Computed values

Within r²SCAN+rVV10, AgNbSiS$_{4}$ (space group P$\bar{1}$) is found to have a V/N of 21 Å³ per atom.

Within r2SCAN, TbMoO4Br (space group P-1) is found to have an elastic stiffness C11 of 104 GPa, an elastic stiffness C12 of 15.8 GPa, an elastic stiffness C13 of 43.2 GPa, an elastic stiffness C22 of 129 GPa, an elastic stiffness C23 of 21.4 GPa and an elastic stiffness C33 of 119 GPa.

Cl on S's site in AcSF (space group P4/nmm) (in the growth that favours it most) was studied in r²SCAN with HSE06 band edges (remark: Its formation energy is below zero at every Fermi level, so either the crystal takes up this defect in bulk, or a competing phase that would limit it isn't listed), where its defect formation energy at mid-gap equals -1.77 eV.

A Ga dopant on a Ge site in perovskite ZnGeO$_{3}$ (space group Pnma) (1 out of 8) was studied in LDA (remark: doubtful: it includes the strain energy of another functional's geometry), where its substitution energy equals 1.4 eV.

LaSc2Al (space group P4/mmm) was studied in r2SCAN, where its lanthanum 5d occupation number per atom equals 2.7, its centre of gravity of the occupied La 5d states with respect to the Fermi energy equals -1.07 eV, its lanthanum 4f occupation number per atom equals 0.1, its centre of gravity of the occupied La 4f states with respect to the Fermi energy equals -0.61 eV, its scandium 3d occupation number per atom equals 1.8 and its centre of gravity of the occupied Sc 3d states with respect to the Fermi energy equals -1.22 eV.

C40 TaGe$_{2}$ (+0.75% [0001]/[1$\bar{1}$00] shear strain) was studied in HSE06, where its electronic DOS in a window of about ±0.2 eV centered on the Fermi energy equals 0.308 states/eV per atom, its ΔE vs. the undeformed cell equals 0.325 meV/atom and its shear stress τ equals 0.867 GPa.

Within GW (G0W0 from PBE), RbBrCl$_{2}$ (space group R$\bar{3}$m) (+2% biaxial (0001) strain at constant perpendicular cell length) is found to have a computed bandgap energy of 5.1 eV.

Within HSE06, ZnTiO$_{3}$ (space group Cmc2$_{1}$) is found to have a computed smallest valence-to-conduction band separation at the same k-point of 4.14 eV and a computed band-gap energy (incl. SOC) of 4.06 eV. Experiment gives ZnTiO3 (R-3) a band gap of 3.1 eV.

Within LDA, Ca$_{2}$Zn$_{4}$AlGa$_{3}$ (space group C222) is found to have an electronic DOS in a window of about ±0.4 eV centered on the Fermi energy of 0.334 states/eV per atom and a CaZn$_{2}$Al$_{2}$–CaZn$_{2}$Ga$_{2}$ mixing energy (I4/mmm endmembers as reference) of -2.189 meV/atom.

A Si dopant on an As site in HfAs$_{2}$O$_{7}$ (space group P2$_{1}$/c) (Wyck. 4e, frac. coords 0.28 0.69 0.57, defect's lowest-energy growth limit) was studied in r²SCAN with HSE06 band edges (remark: further charges may be stable), where its defect formation energy at mid-gap equals 0.70 eV.

Within HSE06, a Si dopant on an O site in cubic Sc$_{2}$O$_{3}$ (space group Ia$\bar{3}$) (1 out of 24) is found to have a computed maximum gap around the Fermi energy of 2.587 eV and a computed energy separation between the highest filled and lowest empty states of 2.295 eV. Experiment gives undoped Sc2O3 (Ia-3) a band gap of 6.0 eV (approximate).

Within r2SCAN, La$_{3}$RhIr$_{2}$Sn$_{3}$ (space group P$\bar{6}$2m) is found to have a ρλ along the worst axis of 26.6 ×10⁻¹⁶ Ω m².

Within r2SCAN, Ag$_{4}$TeO$_{5}$ (space group I4/m) is found to have an enthalpy of formation of -0.5 eV atom⁻¹.

The (0001) surface of TlTmS$_{2}$ (space group R$\bar{3}$m) (a half layer of Tl termination above S) was studied in r²SCAN+rVV10, where its Tl surface-atom displacement along the outward normal, referenced to the slab center equals -0.38 Å.

NaGe$_{3}$P$_{3}$ (space group Pmc2$_{1}$) was studied in r2SCAN (remark: signs depend on the cell's orientation), where its ionic contribution to the Pockels coefficient r$_{33}$ equals 0.49 pm/V, its ionic contribution to the Pockels coefficient r$_{13}$ equals 0.50 pm/V, its ionic contribution to the Pockels coefficient r$_{42}$ equals 0.05 pm/V, its ionic contribution to the Pockels coefficient r$_{51}$ equals 0.19 pm/V and its ionic contribution to the Pockels coefficient r$_{23}$ equals 0.70 pm/V.

Within HSE06, SrCo3AlGa (space group P63/mmc) (remark: doubtful) is found to have a compression modulus of 73 GPa.

B3 CaS was studied in r2SCAN, where its enthalpy of formation equals -2.1 eV atom⁻¹. Measurements on CaS (Fm-3m) find a formation enthalpy of -480 kJ/mol (298 K).

Within HISS, the (11-20) surface of CdZn3S4 (space group R3m) (9.6 Å film) is found to have a computed bandgap energy of 3.7 eV. Measurements on Cd0.25Zn0.75S (alloy, P63mc) find a band gap of 3.2 eV (film, optical absorption).

Within r2SCAN, MnPdCuAu (space group I-4m2) is found to have a computed band-gap energy (incl. SOC) of 0.00 eV.

Within r²SCAN+U, Sr$_{6}$UO$_{8}$ (space group Fm$\bar{3}$m) is found to have an elastic stiffness C11 of 152 GPa, an elastic stiffness C12 of 52.0 GPa and an elastic stiffness C44 of 51.9 GPa.

RbKCeCl$_{6}$ (space group P$\bar{3}$1c) was studied in r²SCAN+rVV10, where its abs(C$_{Q}$) for K equals 1.25 MHz, its highest ν$_{NQR}$(K) equals 0.626 MHz, its electric field gradient V$_{zz}$ at Ce equals 2.19 ×10²¹ V/m², its η of the EFG at Ce equals 0.00, its electric field gradient V$_{zz}$ at Cl equals 3.92 ×10²¹ V/m² and its η of the EFG at Cl equals 0.26.

ordered ZnTe$_{0.125}$Se$_{0.875}$ (space group F$\bar{4}$3m) was studied in r2SCAN, where its G-modulus equals 29.2 GPa, its modulus of elasticity in tension equals 75.9 GPa, its Poisson's ratio ν equals 0.30, its ρ$_{calc}$ equals 5.33 g cm⁻³, its hydrostatic bulk modulus equals 62.6 GPa and its universal anisotropy equals 0.79.

Within r2SCAN, LaRhSbO (space group P4/nmm) is found to have a nearest-neighbour La–O distance of 2.41 Å and a nearest-neighbour Rh–Sb distance of 2.59 Å.

Within r2SCAN, SrB$_{2}$S$_{4}$ (space group P2$_{1}$/c) is found to have a lattice thermal conductivity along the a axis at 300 K from the Boltzmann transport equation with r2SCAN of 1.79 W m⁻¹ K⁻¹, a lattice contribution to the thermal conductivity along b at 300 K (Boltzmann transport, r2SCAN meta-GGA) of 2.06 W m⁻¹ K⁻¹, a lattice thermal conductivity κ$_{L}$ in the c direction at 300 K from the phonon BTE with the r2SCAN functional of 2.89 W m⁻¹ K⁻¹, a thermal-conductivity-weighted median phonon mean free path at 300 K from r2SCAN BTE calculations of 19.4 nm, a directionally averaged lattice thermal conductivity κ$_{l}$ at 300 K for a monoisotopic composition (Peierls–Boltzmann equation, r2SCAN) of 2.18 W m⁻¹ K⁻¹ and a four-phonon scattering fraction for heat-carrying modes at 300 K from the Boltzmann transport equation with r2SCAN of 7.0 %.

YZrCu$_{2}$Al$_{2}$ (space group P$\bar{6}$m2) was studied in HSE06, where its lowest zone-center optical phonon frequency (negative if imaginary) equals 96.22 1/cm.

Sc3Ga4Al2 (space group C2/m) was studied in r2SCAN, where its imaginary part of the interband dielectric function at 0.5 eV equals 58, its imaginary part of the interband dielectric function at 0.75 eV equals 36, its imaginary part of the interband dielectric function at 1 eV equals 31, its imaginary part of the interband dielectric function at 1.25 eV equals 31, its imaginary part of the interband dielectric function at 1.5 eV equals 28 and its imaginary part of the interband dielectric function at 2 eV equals 23.

Within HSE06, Lu3As5O12 (space group P1) is found to have an enthalpy of formation of -2.2 eV atom⁻¹.

Within r²SCAN + spin-orbit coupling, holes in Cu2CdGeTeSe3 (space group Cm) (remark: The undoped crystal's own electrons and holes change the coefficient by 10 μV/K or more up to 10¹⁸ per cm³ at 300 K, up to 10¹⁹ at 600 K and up to 10²⁰ at 900 K, and the second set's often at heavier doping and lower temperature too. Those values, of which some even have their sign reversed, hang on the gap, and on giving electrons and holes the same relaxation time. r2SCAN usually makes a gap too narrow. HSE06 gives these bands a gap of 0.72 eV) is found to have a Seebeck coefficient S at T = 300 K and doping concentration 1e+18 cm⁻³ of 191 μV/K, a Seebeck coefficient S at T = 300 K and doping concentration 1e+19 cm⁻³ of 253 μV/K, a Seebeck coefficient S at T = 300 K and doping concentration 1e+20 cm⁻³ of 125 μV/K and a Seebeck coefficient S at T = 300 K and doping concentration 1e+21 cm⁻³ of 57 μV/K.

Lu$_{2}$RuP (space group Amm2) was studied in HSE06, where its computed bandgap energy equals 0.0 eV.

Within r2SCAN, Na$_{2}$HPO$_{3}$ (space group P2$_{1}$/c) (temp. 300 K) is found to have a frequency at 50% cumulative lattice thermal conductivity for 100 nm grains of 65 1/cm and a frequency at 90% cumulative lattice thermal conductivity for 100 nm grains of 157 1/cm.

Within r²SCAN+rVV10, P6/mmm YGa2(10-11) on R-3m MgCN2(01-12) is found to have a minimum distance across the interface d$_{min}$ of 2.36 Å and a potential step due to the interface dipole of 1.12 eV.

Within r2SCAN, BaCuZn$_{2}$ (space group R$\bar{3}$m) is found to have a plasma frequency ω$_{p}$ of 5.13 eV, a r.m.s. Fermi speed of 6.11 ×10⁵ m/s, a ρλ of 13.3 ×10⁻¹⁶ Ω m², a lowest free-carrier plasma energy of 2.95 eV, an ω$_{p}$,max of 5.93 eV and a ρλ along the most favorable axis of 10.7 ×10⁻¹⁶ Ω m².